First-principles data

Crystal  Space group  Theory  Result  measured
oldhamite (CaS)  -  r2SCAN  bulk modulus 62 GPa  bulk modulus = 64 GPa (high-pressure equation of state)
SnI<sub>3</sub>  No. 12  LDA  lowest optical phonon at the zone centre (negative if imaginary) 16.27 cm⁻¹  -
Na<sub>6</sub>Cu<sub>9</sub>(PO<sub>4</sub>)<sub>8</sub>  No. 2  r2SCAN+U  Curie Weiss temperature -26 K  -
CuMg<sub>7</sub>O<sub>8</sub>  No. 123  r2SCAN  elastic constant (C11) 299 GPa; elastic constant (C12) 99.7 GPa; elastic constant (C13) 110 GPa; elastic constant (C33) 304 GPa; elastic constant (C44) 144 GPa; elastic constant (C66) 143 GPa  -